formula & space group & case & functional & remark & result & observed \\
\hline
cadmium thiogallate (CdGa2S4) & - & pressurized to 1.5 GPa & DFT-PBEsol & - & θD from elastic constants 283.8 K & CdGa2S4 (phase not stated) at ambient pressure: Debye temperature = 373 K (80 K, calorimetric, effective value from heat capacity at the stated temperature) \\
CuPt-ordered GaAs0.5P0.5 & R3m & - & DFT (r2SCAN) & - & crystal density 4.74 g/cc; energy of cohesion 3.46 eV per atom & - \\
K5Cu4Sn4Sb6 & R-3m & no spin & DFT (r2SCAN) & - & crystal density 4.72 g/cc; energy of cohesion 2.86 eV per atom; N(EF) 0.109 per eV per atom & - \\
HgGaBSe4 & Pc & gap: G0W0, wavelength: 589, thickness: 500 & r²SCAN+rVV10 with independent particles and G0W0's gap, at 589 nm & - & refractive index n at 589 nm (below the direct band gap) 3.04; refractive-index anisotropy Δn at 589 nm (when below the direct energy gap) 0.261 & - \\
rock-salt ScN & - & +2.25% (001) biaxial strain & DFT (r2SCAN) & without LO-TO splitting & top zone-centre optical mode 344 1/cm & ScN (Fm-3m): highest zone-centre phonon = 340.7 cm⁻¹ (film, spectroscopic ellipsometry) \\
Cu2NiO3 & P-1 & - & DFT (r2SCAN) & - & crystal density 6.72 g/cc; energy of cohesion 4.35 eV per atom & - \\
Sc3SnC & Pm-3m & - & DFT (LDA) & - & volume per atom 17.5 Å³/atom & - \\
Na2CdTiS4 & I-4 & - & r²SCAN+rVV10 & - & max. Brillouin FOM (n⁷p²/ρv) 639.3 10⁻⁹ m² s/kg; pressure dependence of the mean index of refraction d⟨n⟩/dP 20.51 10⁻³ per GPa; highest photoelastic stress coefficient 121.6 per TPa; max. AOFM for longitudinal acoustic waves 26.35 10⁻¹⁵ s³/kg & - \\
Si5N7 & P-3 & - & DFT (r2SCAN) & - & crystal density 3.24 g/cc; energy of cohesion 5.94 eV per atom & - \\
RePdAs & P31m & - & DFT-PBE & - & formation enthalpy 0.39 eV per atom & - \\
ordered AlAs0.5Sb0.5 & P-4m2 & under uniaxial strain of -1.2% in the [001] direction & DFT-PBEsol & - & volume per atom 25.9 Å³/atom & - \\
KZnI & P4/nmm & - & hybrid DFT (HSE06) & - & formation enthalpy -0.64 eV per atom & - \\